Formula & Space group & Case & experiment & Theory & Remark & Result \\
\hline
Li2(BF4)F & I41/amd & holes & - & HSE06 with spin–orbit coupling & The holes are so heavy that they may hop rather than move in bands, which the calculation assumes & Seebeck coefficient at 300 K (doping 1e+18 per cm³) 873 μV/K; Seebeck coefficient at 300 K (doping 1e+19 per cm³) 675 μV/K; Seebeck coefficient at 300 K (doping 1e+20 per cm³) 476 μV/K; Seebeck coefficient at 300 K (doping 1e+21 per cm³) 277 μV/K \\
C12H12N6O2 & P21/c & - & - & r²SCAN+rVV10 shifted to the HSE06 gap & - & onset of direct absorption at 1 per μm 3.90 eV; calculated onset above band gap 0.00 eV; onset of direct absorption at 10 per μm 3.94 eV; direct absorption at 589 nm 0.00 per μm; efficiency of an ideal solar cell 0.5 μm thick by direct absorption 0.1 % \\
Y$_3$Zn$_4$Ga$_4$ & C2/m & neutral interstitial O atom, cell size N$_{atoms}$ = 33 & - & HISS & - & density of states within about 0.4 eV of the Fermi level 0.177 states/eV per atom \\
cubic double perovskite Sr$_2$AlTaO$_6$ & - & - & - & r2SCAN meta-GGA & - & Fröhlich coupling α of the electrons 2.88; binding of the electrons' large polaron 225.2 meV; mass of the electrons' large polaron 1.857 mₑ; Fröhlich coupling α of the holes 3.62; binding of the holes' large polaron 286.5 meV; mass of the holes' large polaron 4.118 mₑ \\
RbK3Au2Sb2 & Pm & - & - & r2SCAN meta-GGA & - & r2SCAN gap without the coupling 1.22 eV \\
SrMgAsI & R$\bar{3}$m & - & - & r²SCAN+rVV10 & - & mean electron mass 0.44 electron masses \\
Fe3CoGa & Cm & - & - & r2SCAN meta-GGA & - & net moment 1.91 μB per atom \\
CaAg2O4 & I41/a & - & - & r²SCAN+U & - & shear modulus 49 GPa; Young's modulus 129 GPa \\
LaMg$_8$Ni$_4$ & I4/mmm & - & - & r2SCAN meta-GGA & - & quadrupole coupling size (Ni) 12.3 MHz; highest NQR line (Ni) 6.50 MHz \\
ScPtB$_4$ & Pbam & - & - & r2SCAN meta-GGA & - & states at the Fermi level 0.28 per eV per atom \\
Ta6WMo & I4/mmm & (100) surface, 11.4 Å film & - & HISS & - & work function 5.01 eV \\
Co$_2$Mn$_3$Cr$_3$O$_{16}$ & Cm & - & - & HSE06 hybrid DFT & - & sizes of the largest moments within atomic spheres (Mn) 2.69 μB; sizes of the largest moments within atomic spheres (Cr) 1.70 μB; sizes of the largest moments within atomic spheres (Co) 0.84 μB; sizes of the largest moments within atomic spheres (O) 0.23 μB \\
PtSeS on SnS & - & - & - & r²SCAN+rVV10 & - & binding energy 21.0 meV/Å²; spacing 3.13 Å; interface dipole 0.543 eV \\
W$_2$As$_3$ & P2$_1$/m & - & - & r2SCAN meta-GGA & - & interband ε2 (3 eV) 16; interband ε2 (5 eV) 15 \\
GdAg$_2$In & P4/mmm & P4/mmm ordering, 67% unlike pairs & - & r2SCAN meta-GGA & doubtful: it includes the strain energy of another functional's geometry & energy relative to the Fm-3m order 161.0 meV/atom \\
La$_2$RuP & Amm2 & - & - & r2SCAN meta-GGA & - & unscreened plasma energy of free electrons 2.87 eV; least unscreened plasma energy over polarisations 1.82 eV; lowest plasmon 12.39 eV; sunlight absorbed by an opaque piece 44 %; daylight through a 10 nm film 22 %; width of hyperbolic range 0.00 eV \\
substitutional Te on the As site at the As-terminated Al(001)/GaAs(001) interface & - & 1.56×10¹⁴ cm⁻² & - & HSE06 hybrid DFT & the reference site may not be converged; an idealized interface; the same calculation in r2SCAN failed its lab check on Si and Ge & segregation energy (from the interior of GaAs) -1.06 eV \\
RbPd$_2$S$_3$ & R$\bar{3}$m & - & - & r²SCAN+rVV10 & - & energy of formation -0.72 eV per atom \\
Ca$_2$B$_6$O$_{11}$ & P2$_1$/c & Ca-site vacancy, 4e (0.03, 0.01, 0.28) & - & r²SCAN with HSE06 band edges & - & zero phonon line (electron capture at charge -1) 5.01 eV; relaxation energy (electron capture at charge -1) 1.43 eV; mean phonon energy (electron capture at charge -1) 123 meV; lower bound on the Huang Rhys factor (electron capture at charge -1) 11.7; classical barrier to nonradiative capture (electron capture at charge -1) 2.24 eV; emission peak if radiative (electron capture at charge -1) 3.58 eV \\
K2CuAuCl6 & I4/mmm & +1.5% biaxial strain in the (001) plane, other dimensions held & - & SevenNet-0 (machine-learned potential) & - & energy relative to the unstrained cell 0.787 meV/atom; mean in-plane stress, positive in tension 0.263 GPa \\
Ca$_2$CuRuO$_6$ & P2$_1$/c & - & - & r²SCAN+U & - & net moment 0.10 μB per atom \\
In$_2$AlGaP$_2$As$_2$ & P1 & - & - & WC & doubtful: it includes the strain energy of another functional's geometry & energy of formation -0.30 eV per atom \\
CuNb$_3$O$_8$ & P2$_1$/c & - & - & r²SCAN with spin–orbit coupling & The undoped crystal's own electrons and holes change the coefficient by 10 μV/K or more up to 10¹⁹ per cm³ at 600 K and up to 10²⁰ at 900 K, and the second set's often at heavier doping and lower temperature too. Those values, of which some even have their sign reversed, hang on the gap, and on giving electrons and holes the same relaxation time. r2SCAN usually makes a gap too narrow. HSE06 gives these bands a gap of 1.76 eV; The holes are so heavy that they may hop rather than move in bands, which the calculation assumes & undoped conductivity over relaxation time (600 K) 0.0026 ×10¹⁸ per Ω m s; undoped conductivity over relaxation time (900 K) 0.047 ×10¹⁸ per Ω m s \\
Mn3B4 & Immm & - & formation enthalpy -236.4 kJ/mol (orthorhombic, 298 K) & r2SCAN meta-GGA & - & energy of formation -0.39 eV per atom \\
La$_6$Ir$_3$Ge & P2$_1$/m & 193Ir Mössbauer parameters & - & r2SCAN meta-GGA & - & mean isomer shift against Ir metal 3.48 mm/s \\
LiTl2AsI6 & R3 & - & - & r²SCAN+rVV10 & - & volume 36.4 Å³ per atom \\
Ir$_8$Li$_3$HgGe$_4$ & I4/mmm & - & - & r²SCAN+SOC & doubtful & density of states within about 0.4 eV of the Fermi level 0.246 states/eV per atom \\
LaP(100) (Fm$\bar{3}$m) deposited on RbMnF$_3$(100) (Pm$\bar{3}$m) & - & - & - & r²SCAN+rVV10 & - & work of separation 1.49 J/m²; shortest distance across 2.45 Å; interface dipole 0.660 eV \\
Na$_2$SO$_3$ & P$\bar{3}$ & - & formation enthalpy -1090 kJ/mol (trigonal, 298 K) & MS2 & - & energy of formation -1.72 eV per atom \\
Sc$_2$Co & C2/m & - & Sc2Co (I4/mcm): volume 19.04 Å³/atom (diffraction) & r2SCAN meta-GGA & - & volume 19.2 Å³ per atom \\
C$_2$H$_6$N$_{10}$S$_2$ & P$\bar{1}$ & - & - & rVV10 & - & volume 10.6 Å³ per atom \\
Ba$_3$TiS$_5$ & I4/mcm & p-type conduction & - & r²SCAN with spin–orbit coupling & - & highest power factor over relaxation time (300 K) 9.9 ×10¹⁰ W/(m K² s); highest power factor over relaxation time (600 K) 24 ×10¹⁰ W/(m K² s); highest power factor over relaxation time (900 K) 31 ×10¹⁰ W/(m K² s) \\